DFT results

1. Sn5AsTe4 in I4: r2SCAN+rVV10 resistivity times mean free path along worst axis 32.0 ×10⁻¹⁶ Ω m²
2. CsPtH2F8 in P-1: DFT (r2SCAN) energy above hull 17 meV/atom, cohesive energy 3.34 eV/atom, density 4.05 g/cm³, formation energy with spin-orbit coupling -1.854 eV/atom
3. Ba3Lu4O9 in R3, zirconium replacing lutetium, crystallographic site 3a located at 0, 0, 0.3: hybrid DFT (HSE06) (remark: further charges may be stable) emission width at 300 K (hole capture at charge 0) 0.51 eV
4. MgCdZn2O4 in I-42m: DFT (r2SCAN) rms displacement at 298 K (O, c) 0.097 Å, rms displacement at 298 K (O, perpendicular to c) 0.089 Å
5. HgGa2Se2Te2 in C2: DFT-PBEsol lowest optical phonon at the zone centre (negative if imaginary) 40.89 cm⁻¹
6. GdFe4B in P6/mmm: DFT (r2SCAN) states at the Fermi level per eV per atom of its element (Gd 5d) 0.26, states at the Fermi level per eV per atom of its element (Gd 4f) 0.018, states at the Fermi level per eV per atom of its element (Fe 3d) 0.39, states at the Fermi level per eV per atom of its element (B 2p) 0.20
7. La5GdN6 in P1: r2SCAN shifted to the HSE06 gap calculated onset above band gap 0.09 eV, onset of direct absorption at 10 per μm 2.08 eV, direct absorption at 589 nm 11 per μm, efficiency of an ideal solar cell 0.5 μm thick by direct absorption 27.2 %
8. Ba2SrTaO6 in P21/c: DFT (r2SCAN) elastic constant (C46) 8.1 GPa
9. TiIr3Al2 in P4/mmm: DFT (r2SCAN) volume 13.9 Å³/atom
10. ordered InP0.8Sb0.2 in Cm, uniaxial [100] strain of +3%, laterally clamped: DFT-PBEsol (remark: without LO-TO splitting) highest zone-center phonon frequency 310 cm-1
11. NaCa2YFe2Nb2O12 (001) surface in Cc: DFT (r2SCAN) (remark: may be polar) surface energy 1.20 J/m2
12. SrAu4Sn in F-43m: DFT (r2SCAN) colour CIELAB (L*) 82, colour CIELAB (a*) -7, colour CIELAB (b*) 9, colour CIELAB (C*) 11
13. Ni8IrS8 in Fm-3m: hybrid DFT (HSE06) sizes of the largest moments within atomic spheres (Ni) 1.24 μB, sizes of the largest moments within atomic spheres (S) 0.25 μB, sizes of the largest moments within atomic spheres (Ir) 0.18 μB
14. Y3Au2Sn4 in C2/m: DFT (r2SCAN) states at the Fermi level per eV per atom of its element (Y 4d) 0.75, states at the Fermi level per eV per atom of its element (Au 5d) 0.065, states at the Fermi level per eV per atom of its element (Sn 5s) 0.028, states at the Fermi level per eV per atom of its element (Sn 5p) 0.20
15. CaY3Co in Pm-3m: DFT (r2SCAN) mean Bader basin volume (Ca) 20.7 Å³, mean Bader basin volume (Y) 29.2 Å³, mean Bader basin volume (Co) 45.4 Å³
16. Zr2FeN in P63/mmc: DFT (LDA) orbital moment of the most magnetic element 0.020 μB, Poisson's ratio (Hill average) 0.309, longitudinal speed of sound in a polycrystal 6.295 km/s, transverse speed of sound in a polycrystal 3.312 km/s, elastic Debye temperature 459.0 K
17. ordered Mn3Ge0.5Si0.5 in P4/mmm: DFT (r2SCAN) formation energy -0.22 eV/atom
18. KCdSeF in P63mc: r2SCAN+rVV10 volume 24.7 Å³/atom
19. F-43m ZnSe(110) on I41/amd TiO2(112): r2SCAN+rVV10 work of separation 0.164 J/m², shortest distance across 2.18 Å, interface dipole 0.298 eV
20. α-antimony trioxide: DFT (r2SCAN) formation energy -1.41 eV/atom; vs expt.: formation enthalpy -708.8 kJ/mol (cubic, 298 K)
21. Sr3FeGe2O9 in P-3m1: r2SCAN+U shear modulus 98.2 GPa, Young's modulus 243 GPa, Poisson ratio 0.23, density 5.99 g/cm³, hydrostatic bulk modulus 152 GPa, universal anisotropy index 0.48
22. La2Ti2O5S2 in I4/mmm: r2SCAN+SOC (remark: The undoped crystal's own electrons and holes change the coefficient by 10 μV/K or more up to 10¹⁸ per cm³ at 900 K, and the second set's often at heavier doping and lower temperature too. Those values hang on the gap, and on giving electrons and holes the same relaxation time. r2SCAN usually makes a gap too narrow. HSE06 gives these bands a gap of 1.98 eV) undoped Seebeck coefficient (600 K) -68 μV/K, undoped Seebeck coefficient (900 K) -98 μV/K
23. Ba2Mg4InSi3 in P-4m2: DFT (r2SCAN) states at the Fermi level per eV per atom of its element (Ba 5d) 0.29, states at the Fermi level per eV per atom of its element (In 5s) 0.10, states at the Fermi level per eV per atom of its element (In 5p) 0.49, states at the Fermi level per eV per atom of its element (Si 3p) 0.44
24. MgRuIrSb in F-43m: DFT (r2SCAN) plasma frequency 2.29 eV, rms Fermi velocity 3.21 ×10⁵ m/s, resistivity times mean free path 35.3 ×10⁻¹⁶ Ω m²
25. InSn2Bi in I4/mmm: r2SCAN+rVV10 colour CIELAB (L*) 95, colour CIELAB (a*) 0.00, colour CIELAB (b*) 0.00, colour CIELAB (C*) 0.00
26. Hf4NbC4 in I4/m: DFT (r2SCAN) shear modulus 142 GPa, Young's modulus 348 GPa
27. YTaSi in P4/nmm: DFT (r2SCAN) states at Fermi level with spin-orbit coupling 0.34 per eV per atom, cohesive energy with spin-orbit coupling 6.09 eV/atom
28. Mo2Pd9Cu in P4/mmm: DFT (r2SCAN) states at the Fermi level 0.53 per eV per atom
29. NiWO4 in P2/c, -3% biaxial strain in the (100) plane: vdW-DF2 (remark: not the ground state) volume 11.1 Å³/atom; vs expt.: unstrained NiWO4 (P2/c): volume 10.65 Å³/atom (diffraction)
30. La4PNS2 in P2/m: DFT (r2SCAN) states at the Fermi level per eV per atom of its element (La 5d) 0.52, states at the Fermi level per eV per atom of its element (La 4f) 0.083, states at the Fermi level per eV per atom of its element (P 3p) 0.070, states at the Fermi level per eV per atom of its element (N 2p) 0.042, states at the Fermi level per eV per atom of its element (S 3p) 0.054
31. Ca6CuIn5 in Cmmm: DFT (r2SCAN) formation energy -0.47 eV/atom
32. NaPb2NpO6 in P21/c: DFT (r2SCAN) mean Bader basin volume (Na) 8.5 Å³, mean Bader basin volume (Pb) 22.4 Å³, mean Bader basin volume (Np) 13.1 Å³, mean Bader basin volume (O) 15.1 Å³